Formula & Space group & System & Method & Result & measured \\
\hline
C$_{4}$H$_{7}$N$_{3}$O$_{5}$S & Cc, no. 9 & - & r2SCAN+rVV10 & E$_{form}$ -0.67 eV atom⁻¹ & - \\
Au$_{2}$La$_{2}$Sr & P4/mbm, no. 127 & - & DFT (r2SCAN) & DOS(E$_{F}$) 1.21 per eV per atom & - \\
AgPO$_{4}$ & C2/c, no. 15 & - & DFT (r2SCAN) & optical dielectric constant 5.33; phonon contribution to the static permittivity 2.61; n 2.31; birefringence magnitude 0.339; sub-bandgap reflectance 0.157; optical polarizability 11.6 Å³ per formula unit & - \\
LiSr2YTe4 & P2/m & - & hybrid DFT (HSE06) & theoretical minimum direct energy gap 1.53 eV; theoretical band-gap energy (incl. SOC) 1.23 eV; theoretical minimum direct band gap with spin-orbit coupling 1.23 eV & - \\
(11-1)-oriented Ga$_{2}$Si$_{2}$O$_{7}$ surface & C2/c, no. 15 & - & G0W0 from r2SCAN, with the vacuum from r2SCAN & surface ionisation potential of the most stable crystal face from one-shot GW 10.26 eV; depth of the G0W0 conduction band minimum below the vacuum level at the most stable surface 3.01 eV & - \\
YLu2F3Br6 & C2/m & -1% uniaxial strain along [001] & rVV10 & total energy per atom referenced to zero strain 0.306 meV/atom; applied uniaxial stress (σ > 0 for tension) -0.352 GPa & - \\
(110)-oriented Fe$_{2}$Se$_{3}$S surface & Pm, no. 6 & 2 Se termination above 2 Fe, from the bulk band edges & DFT (r2SCAN) & surface electron affinity χ 4.15 eV & - \\
Rb2PtI6 & Fm-3m & - & GW (G0W0 from r2SCAN) & theoretical energy band gap 1.72 eV & band gap = 1.33 eV (powder) \\